{"compound": "Ba4NaAgLi2Te4F4", "space_group": "I-42m, #121", "method": "LDA", "electron band mass [mₑ]": 0.26}
{"compound": "MoS2 (molybdenum disulfide)", "space_group": "P-6m2, #187", "method": "r2SCAN+rVV10 and r2SCAN", "band center of the strongest IR absorption [1/cm]": 385, "IR intensity of the most intense mode [km/mol]": 37.9, "total IR intensity [km/mol]": 39.7, "frequency of the highest polar LO mode [1/cm]": 472}
{"compound": "LaPdAuSn2", "space_group": "I-4m2, #119", "method": "r2SCAN", "absolute value of eQV_zz/h at the palladium nucleus [MHz]": 25.5, "max. NQR freq. (Pd) [MHz]": 7.64, "Vzz at the Sn nucleus [×10²¹ V/m²]": 9.24, "Sn quadrupolar asymmetry parameter ηQ": 0.61}
{"compound": "P-4m2 Si3Ge(112) [diamond structure (110)] with an I-42d CuAlSe2(110) overlayer", "method": "r2SCAN+rVV10 with dielectric-dependent hybrid r2SCAN band edges", "remark": "not checked against measurements", "valence band offset (CuAlSe2 relative to Si3Ge) [eV]": -1.06, "conduction band offset (CuAlSe2 relative to Si3Ge) [eV]": 0.70}
{"compound": "TiTaCu2Ge4", "space_group": "P4mm", "method": "r2SCAN", "remark": "metallic, and in good metals electrons carry most of the heat", "carrier thermal conductivity at 300 K according to the Wiedemann–Franz law [W/m-K]": 40, "B/G": 1.63, "speed of longitudinal sound waves [km/s]": 5.40, "transverse sound velocity [km/s]": 3.14, "average speed of sound [km/s]": 3.48, "Debye temp. [K]": 421, "κL,min [W/m-K]": 1.1}
{"compound": "Sc3Rh5Pd2P2", "space_group": "I4/mmm", "method": "r2SCAN", "spectral position of the reflectivity minimum [nm]": 460, "minimum reflectance of the dip [%]": 51}
{"compound": "CaVxMn1−xO3 (x = 0.25)", "space_group": "Pnma, #62", "system": "configurationally random alloy", "method": "r2SCAN+U", "average sphere-integrated spin moment magnitude per Mn atom [Bohr magnetons]": 2.66, "average sphere-integrated spin moment magnitude per V atom [Bohr magnetons]": 0.25}
{"compound": "R3m BaTiO3(11-20) on P-4m2 Si3Ge(112) [diamond structure (110)]", "method": "r2SCAN+rVV10", "shortest interatomic distance across the interface [angstrom]": 1.69}
{"compound": "Li3Nb4O12", "space_group": "P1, #1", "method": "r2SCAN and HSE06", "remark": "signs depend on the cell's orientation", "d31 [pC/N]": 1.1, "d32 [pC/N]": 1.8, "d33 [pC/N]": -9.3, "d34 [pC/N]": 0.3, "d35 [pC/N]": -5.6, "d36 [pC/N]": -5.0}
{"compound": "V4MoIr5", "space_group": "P4/mmm, #123", "method": "r2SCAN", "interband imaginary permittivity ε″ at 0.5 eV": 38, "interband imaginary permittivity ε″ at 0.75 eV": 33, "interband imaginary permittivity ε″ at 1 eV": 33, "interband imaginary permittivity ε″ at 1.25 eV": 28, "interband imaginary permittivity ε″ at 1.5 eV": 31, "interband imaginary permittivity ε″ at 2 eV": 37}
{"compound": "Rb2SnO3 (rubidium stannate)", "space_group": "Cmcm, #63", "method": "r2SCAN", "E_above_hull [meV atom⁻¹]": 0.0, "cohesive energy Ec [eV atom⁻¹]": 3.97, "ρ [g cm⁻³]": 4.88, "formation energy per atom including spin-orbit coupling [eV atom⁻¹]": -1.753}
{"compound": "zinc-blende ZnS", "space_group": "F-43m", "experimental value": "band gap = 3.7 eV (295 K, optical transmission)", "method": "DD-PBE0", "calculated minimum direct energy gap [eV]": 3.393}
{"compound": "Os on a ZnSe(110) substrate", "method": "r2SCAN", "interfacial energy per unit area (γ_int) [J m-2]": 2.45}
{"compound": "BaY2CoO5", "space_group": "Pnma", "system": "(100) surface, ending in 2 O over Y, from the bulk band edges", "method": "r2SCAN+U", "surface electron affinity χ [eV]": 1.41}
{"compound": "Hf2TaIn", "space_group": "P4/mmm, #123", "method": "r2SCAN", "spectral position of the reflectivity minimum [nm]": 510, "minimum reflectance of the dip [%]": 44}
{"compound": "HfZr4O(21-1)", "space_group": "C2/c, #15", "method": "r2SCAN+rVV10", "work function [eV]": 3.41}